Calculated properties

According to LDA, a (101) slab of diiron boride (Fe₂B) [#140] (6.4-Å-thick slab) has a computed band-gap energy of 0.0 eV. When bulk Fe2B (I4/mcm) is measured, the band gap is 0 eV (a metal, no gap).
At the PET-OMAD-S (machine-learned potential) level, VTa [#221] shows a polycrystalline transverse sound velocity of 1.412 km s⁻¹ and a Debye temperature derived from elastic moduli of 192.4 K. In the lab, Ta0.5V0.5 (alloy, Im-3m) shows a Debye temperature of 273 K (calorimetric, low-temperature specific heat).
According to r2SCAN, U₃BaCs₄O₁₂ [#166] has a ρ_calc of 7.00 g/cm^3, a ΔE vs. competing phases of 66 meV per atom and a cohesion energy of 5.72 eV atom⁻¹.
At the PBEsol+DMFT at 600 K level, BaVO3 [Pm-3m] shows a magnetic-ion contribution to the states at the poorer edge of the DMFT gap (0 if there is no gap or a wide band sets it) of 0.0 %.
At the r2SCAN level, rubidium metaarsenite (RbAsO₂) [#82] (temperature: 300) shows a cutoff MFP giving half of the total lattice thermal conductivity at 300 K by the BTE with the r2SCAN meta-GGA of 15.8 nm.
According to PBE, Ce2Co3Ni [R-3m] has a bulk modulus B0 of 137 GPa.
At the PBEsol level, Cd₂TlCa₃ [#164] shows a bulk modulus B0 of 37 GPa.
At the r²SCAN+rVV10 level, Ag₂SiTe₃ [#44] shows a computed band-gap energy of 0.0 eV.
At the GW (G0W0 from LDA) level, ordered Hf₀.₅Zr₀.₅O₂ [#115] shows a computed band-gap energy of 6.0 eV.
At the PET-OMat-S (machine-learned potential) level, ordered ZnS₀.₅Te₀.₅ [#115] (+2.4% (001) biaxial strain) shows an average volume per atom of 25 Å^3/atom.
According to r2SCAN, Ti2NiH2 [I4/mmm] has a ΔHf of -0.4 eV atom⁻¹.
According to r2SCAN, OsBP₅ [#7] has an average volume per atom of 14 Å^3/atom.
At the HSE06 level, ThClF₃ [#12] shows a net magnetic moment μ of 0.0 μB per atom.
At the PBE level, B3 beryllium selenide (-0.75% (001) biaxial strain) shows a hole eff. mass (directional harmonic avg.) of 0.357 m_0.
According to r²SCAN+rVV10, HfNa₂Se₃ [#12] (remark: without LO-TO splitting) has a highest Γ-point phonon frequency of 226 cm-1.
According to r2SCAN, Mn₂NBr [#166] has a ΔHf of -0.6 eV atom⁻¹.
According to r²SCAN+rVV10, Sn₃ScCl₉ [#148] has a ΔHf of -1.6 eV atom⁻¹.
At the r2SCAN level, Mg₄LiSb₂As [#166] shows an average volume per atom of 24 Å^3/atom.
According to r2SCAN, hafnia (HfO₂) [#29] (gap: HSE06, wavelength: 589, thickness: 500) has a computed Kane energy parameter of the lowest vertical band-to-band transition of 0.01 eV.
According to PBEsol, fluorite-type germania has a total energy with respect to the rutile-type structure of 664.6 meV per atom.
According to PBEsol, hcp Hf [P63/mmc] (-2% biaxial strain in the (0001) plane) has an out-of-plane strain ε⊥ for the (0001) orientation of 1.431 %.
According to r2SCAN, Pd₃K₂Se₄ [#69] has an average volume per atom of 26 Å^3/atom.
At the PET-OMAD-S (machine-learned potential) level, AlH3 [R-3c] shows a G_VRH of 23.29 GPa, a Hill Young's modulus EH of 56.89 GPa, an elastic tensor component C11 of 73.05 GPa, an elastic tensor component C12 of -9.48 GPa, an elastic tensor component C13 of 29.29 GPa and an elastic tensor component C33 of 82.92 GPa.
According to PBEsol, Fe2P-type Pd₂Ge (remark: doubtful: it includes the strain energy of another functional's geometry) has a ΔHf of -0.6 eV atom⁻¹.